Compound & Symmetry & System & Theory & Remark & Computed E_gap [eV] & observed \\
\hline
Al6AsP3Sb2 & C2, monoclinic & - & PBEsol+D3 & - & 0.87 & - \\
SrCaZr2O6 & Imm2, orthorhombic & - & PBE0@PBE & - & 6.43 & - \\
La2NiIr3 & R-3m & - & DFT-PBE & - & 0.00 & - \\
L12 ScAl3 & Pm-3m & on the lattice of ScGa3 & DFT-PBE & - & 0.00 & - \\
sodium hexafluoroantimonate (NaSbF6) & Fm-3m, cubic & - & HSE06@PBE & - & 7.71 & - \\
cubic gallium phosphide & - & at 2 gigapascals & PW91 & - & 1.59 & GaP (F-43m): band gap = 2.24 eV (p-type) \\
GdMnRuH6 & F-43m, cubic & - & DFT (r2SCAN) & - & 0.00 & - \\
rhombohedral barium titanate & - & +1.5% equibiaxial strain in (0001) & hybrid DFT (HSE06) & - & 3.78 & BaTiO3 (P4mm): band gap = 3.3 eV (n-type) \\
niobium trisulfide-I & - & - & DD-r²SCANH with spin-orbit coupling & - & 1.08 & band gap = 1.0 eV (photoconduction edge) \\
half-Heusler TiIrAs & F-43m & - & hybrid DFT (HSE06) & - & 1.55 & - \\
RbHo3Al10C10 & P-3m1, trigonal & - & DFT (r2SCAN) & 4f levels left out & 0.36 & - \\
La2GeI2 & P-3m1 & - & hybrid DFT (HSE06) & - & 0.65 & - \\
GeSSe & P3m1 & -1.5% uniaxial strain along [0001], other dimensions held & DFT (LDA) & - & 0.00 & - \\
cubic lithium antimonide & - & +0.8% equibiaxial strain in (001) & DFT (r2SCAN) & - & 1.09 & unstrained Li3Sb (β, Fm-3m): band gap = 1.25 eV \\
LaRhGe & P4/nmm, tetragonal & - & DFT-PBE & - & 0.00 & - \\
ZrGaSn & Cmmm, orthorhombic & - & DFT (r2SCAN) & - & 0.00 & - \\
CaO2 & C2/c & - & DD-r²SCANH & - & 7.16 & - \\
Nb2TiRe & P2/m, monoclinic & -1.2% equibiaxial strain in (001) & DFT-PBEsol & - & 0.00 & - \\
Zr2Te3Cl8 & C2 & - & HSE06+D3 & - & 1.67 & - \\
lead bismuth oxyiodide (PbBiO2I) & I4mm, tetragonal & - & DFT (r2SCAN) & - & 2.20 & PbBiO2I (alloy, I4/mmm): band gap = 2.2 eV (absorption edge in diffuse reflectance at ambient pressure) \\
Na2GeSe3 & Cmc21, orthorhombic & - & r²SCAN+rVV10 & - & 2.06 & Na2GeSe3 (P21/c): band gap = 2.6 eV (absorption edge in optical transmission) \\
NaLiBr2 & Pmn21 & - & hybrid DFT (HSE06) & - & 5.25 & - \\
germanium disulfide (GeS2) & Fdd2, orthorhombic & - & HSEsol & - & 3.63 & GeS2 (phase not stated): band gap = 3.4 eV \\
LuRhO3 perovskite & - & - & hybrid DFT (HSE06) & - & 2.81 & band gap = 2.2 eV \\
antifluorite Rb2Se & Fm-3m & at 0.5 GPa & DFT (r2SCAN) & - & 2.26 & - \\
LiScB2C2 & Cmc21 & - & DFT (r2SCAN) & - & 0.00 & - \\
NaCaY2F9 & I4/mmm, tetragonal & - & r²SCAN0 & - & 9.88 & - \\
kotulskite (palladium monotelluride) & - & at 2 gigapascals & DFT-PBE & - & 0.00 & PdTe (P63/mmc) at ambient pressure: band gap = 0 eV (a metal, no gap) \\
Zn2GeGa5 & P3m1, trigonal & - & DFT-PBEsol & - & 0.00 & - \\
rock-salt magnesium sulfide & Fm-3m, cubic & at 5 gigapascals & HSE06@PBE & - & 4.03 & - \\
hexagonal niobium diboride & - & - & PBE+SOC & - & 0.00 & band gap = 0 eV (AlB2 type, a metal, no gap) \\
InTeBr & P21/c, monoclinic & - & hybrid DFT (HSE06) & - & 2.42 & - \\